DFT results

L12 CuPt3 in Pm-3m | DFT (PBEsol) | calculated bandgap 0.0 eV
silver thiophosphate (100) in Pmn21, 3.8 Å thick film | PBE+D3(BJ) (remark: doubtful: it includes the strain energy of another functional's geometry) | γ_surf 0.6 J m-2
TiTaAl4 in Amm2 | DFT (PBE) | lattice parameter a 4.002 Å | cell length b 3.931 Å | c 12.25 Å | volumetric mass density 5.804 g cm⁻³ | mean nearest-neighbor separation 2.729 Å | shortest interatomic contact 2.717 Å
UTiPN in P4/nmm | r2SCAN+rVV10 (remark: the magnetic order is undecided) | largest atom-resolved magnetic moment 1.25 μ_B | magnetisation μ_0M 0.25 T | magnitude of the spin polarization at the Fermi level 39 % | lowest energy among non-FM spin configurations, referenced to FM 2 meV per magnetic atom
SrCd in Pm-3m, +1.12% shear strain between [001] and [110] | DFT (PBEsol) | calculated bandgap 0.0 eV
ordered Cs0.5Rb0.5Br3 in P21 | DFT (r2SCAN) | calculated Kane energy parameter of the lowest vertical band-to-band transition 0.07 eV
B1 N2 U2 in I4/mmm | the learned potential PET-OMATPES, at its own relaxed structure and not DFT's | MLIP-relaxed volume 12.43 A^3/atom | MLIP formation energy (MLIP-relaxed structures) -1.027 eV atom⁻¹ | formation energy with respect to competing phases, with relaxations and energies from the same ML interatomic potential 335 meV atom⁻¹
potassium sulfide in Fm-3m, +3% strain applied along the [111] axis | DFT (PBEsol) | average volume per atom 33 A^3/atom [expt.: unstrained K2S (Fm-3m): volume = 33.65 Å³/atom (diffraction)]
B1 P2 W5 in I4/mcm | DFT (r2SCAN) | volumetric mass density 15.53 g cm⁻³ | ΔE vs. competing phases 216 meV atom⁻¹ | cohesive energy of the solid 6.70 eV atom⁻¹ | DOS at the Fermi level 0.66 per eV per atom
Ge5 Si1 in P3m1, biaxially strained by +1.5% in the (11-20) plane | DFT (PBEsol) | lattice parameter a 4.029 Å | c 9.908 Å | volumetric mass density 4.715 g cm⁻³ | mean nearest-neighbor separation 2.447 Å | shortest Ge nearest-neighbour distance 2.432 Å | maximum first-shell Ge–neighbour separation r_max 2.493 Å
F2 Li3 Ni1 O2 in I4/mmm | r2SCAN+U | average volume per atom 8 A^3/atom
titanium trialuminide in Cmmm | DFT (PBEsol) | volumetric mass density 3.362 g cm⁻³ | mean nearest-neighbor separation 2.731 Å | lattice parameter a 5.462 Å | cell length b 8.198 Å | c 2.842 Å | average distance from the Ti site to its 12 nearest neighbors 2.824 Å [expt.: TiAl3 (I4/mmm): density = 3.4 g/cm³]